Computed values

CaRh$_{2}$Be$_{2}$ [No. 139]
functional: r2SCAN
formation energy from the elements: -0.4 eV atom⁻¹

fcc NbH$_{2}$
functional: MACE-MPA-0 (machine-learned potential)
mean atomic volume: 8 Å3/atom
experiment: volume = 7.92 Å³/atom (diffraction)

La2RuIr [I4/mmm], (100) surface
functional: r²SCAN+rVV10
WF: 2.9 eV

ScAuAl [No. 186]
functional: PBEsol
lowest ω$_{opt}$(Γ) (< 0 if imaginary): 42.33 cm^-1

Ti$_{2}$HfCN$_{2}$ [No. 156]
functional: PBE
average DOS within approximately ±0.2 eV of the Fermi level: 0.357 states/eV per atom

NaLiTa$_{2}$O$_{6}$ [No. 146]
functional: PBE
formation energy from the elements: -2.7 eV atom⁻¹

Cs$_{2}$NiAs$_{4}$ [No. 66]
functional: HSE06
calculated E$_{g}$ (direct): 0.77 eV

Ra$_{2}$BaUO$_{6}$ [No. 1]
functional: PBEsol
mean atomic volume: 21 Å3/atom

InOH [Pmn21]
functional: HSE06
calculated E$_{g}$ (direct): 1.39 eV

Cs$_{2}$AuICl$_{6}$ [No. 139]
functional: r²SCAN+rVV10
mean atomic volume: 34 Å3/atom

Sr(OCN)$_{2}$ [No. 43]
functional: r2SCAN
calculated E$_{g}$ (direct): 5.68 eV

Y2MgZn2 [I4/mmm]
functional: r2SCAN
total magnetic moment per atom: 0.0 Bohr magnetons per atom

Li$_{2}$PdH$_{2}$ [No. 139]
functional: r2SCAN
r2SCAN square-wire resistivity ρ (w = 8 nm, T = 300 K): 26.5 uOhm cm

NiCN$_{2}$ [No. 194]
functional: r2SCAN
formation energy from the elements: 0.0 eV atom⁻¹

β-cristobalite SiO$_{2}$ [No. 122], (110) in-plane biaxial strain of -3%
functional: optB88-vdW
mean atomic volume: 14 Å3/atom
experiment: unstrained SiO2 (P3121): volume = 12.58 Å³/atom (diffraction)

WHf2MoSe8 [Pmm2]
functional: PBE+D3(BJ)
average DOS within approximately ±0.4 eV of the Fermi level: 0.533 states/eV per atom
ΔH$_{mix}$ relative to WMo$_{3}$Se$_{8}$ (Pmm2) and WHf$_{3}$Se$_{8}$ (Pmm2): 54.23 meV per atom